Computed values

compound, symmetry, case, functional, remark, result, expt.
Fe4Ti2O9, P1, -, r2SCAN+U, -, calculated smallest direct gap 0.99 eV, -
NaAgCu2F8, I-4, -, r2SCAN+U, -, energy above the hull (EAH) 127 meV/atom; mass density 4.61 g/cm^3, -
KLi3PbO4, P-1, -, r2SCAN, -, C24 3.1 GPa; C25 -0.8 GPa; C26 -2.4 GPa; C34 1.8 GPa; C35 -14.0 GPa; C36 -4.8 GPa, -
perovskite barium zirconium sulfide, Pnma, -, r2SCAN+rVV10, -, r2SCAN phonon thermal conductivity in the a direction at room temperature from Boltzmann transport theory 1.97 W/(m K); κ_ph(300 K) parallel to b from the Peierls–Boltzmann equation at the r²SCAN level 2.11 W/(m K); κ_L along c at room temperature (r2SCAN-BTE) 1.84 W/(m K); r2SCAN BTE mean free path Λ_50 at 50% thermal conductivity accumulation at room temperature 6.8 nm; mean κ_lat at room temperature with no phonon–isotope scattering (r2SCAN phonon BTE) 1.99 W/(m K); four-phonon scattering fraction for heat-carrying modes at room temperature from the Boltzmann transport equation with r2SCAN 9.0 %, "thermal conductivity 1.55 W/(m K) (295 K, time-domain thermoreflectance)"
In2Ga2PSbAsN, Pm, -, B3LYP+SOC, -, volume 23.8 Å³ per atom, -
VP (vanadium phosphide), P-6m2, -, HSE06, doubtful: it includes the strain energy of another functional's geometry, E_form -0.93 eV per atom, "VP (P63/mmc): formation enthalpy -255.2 kJ/mol, or -1.322 eV/atom (298 K, relative to red phosphorus)"
Ca2LaRhO6, P2_1/c, -, r2SCAN, -, electric field gradient (EFG) V_zz at calcium nuclei -3.30 ×10²¹ V/m²; calcium electric field gradient (EFG) asymmetry parameter 0.84; Ca NQCC (absolute value) 3.26 MHz; highest zero-field quadrupole resonance frequency of the Ca nuclei 0.646 MHz; electric field gradient (EFG) V_zz at lanthanum nuclei -14.9 ×10²¹ V/m²; lanthanum electric field gradient (EFG) asymmetry parameter 0.59, -
C2INO, P-1, -, rVV10, -, E_form -0.05 eV per atom, -
Sc4Ag2ZnGa, R-3m, -, r2SCAN, -, average Sc Bader charge 1.51 e; average Ag Bader charge -1.53 e; average Zn Bader charge -1.35 e; average Ga Bader charge -1.61 e, -
Fr3LaF6, I4/m, -, HSE12s, -, calculated minimum direct energy gap 7.365 eV, -
Sr2MgIr4Ge3, P-4m2, -, r2SCAN, -, electric field gradient (EFG) V_zz at strontium nuclei 2.07 ×10²¹ V/m²; strontium electric field gradient (EFG) asymmetry parameter 0.67; Sr NQCC (absolute value) 15.2 MHz; highest zero-field quadrupole resonance frequency of the Sr nuclei 2.45 MHz; electric field gradient (EFG) V_zz at magnesium nuclei 0.29 ×10²¹ V/m²; magnesium electric field gradient (EFG) asymmetry parameter 0.00, -
cubic GaSb (110) on monoclinic NdSe2 (100), -, -, r2SCAN+rVV10, -, interfacial work of separation 0.607 J m-2; shortest nearest-neighbor distance across the interface 2.63 Å; interface dipole (ID) -0.201 eV, -
RbVBP2O8(OH), P21/c, -, r2SCAN+U shifted to the HSE06 gap, -, refractive index for 589 nm light polarised parallel to the b-axis 1.60; RI at 589 nm (vibration direction 32° from a) 1.63; index of refraction at 589 nm for light polarized 20° from the c-axis 1.66, -
amorphous In40O60, -, "substitutional Ru impurity at the In site, averaged over sites", HSE06, this method failed its lab check; a learned potential made the glass; only 3 of 6 sites gave a value; often metastable, charge-state transition level (0/1-) referenced to the VBM 3.28 eV; charge-state transition level (0/1-) under the CBM -1.08 eV; charge-state transition level (1+/1-) referenced to the VBM 2.98 eV; charge-state transition level (1+/1-) under the CBM -0.78 eV, -
BaCaSb, P4/nmm, -, r2SCAN+rVV10, -, volume 36.9 Å³ per atom, -
CuBe3AlO5, R3m, -, HSE06, -, calculated smallest direct gap 3.78 eV, -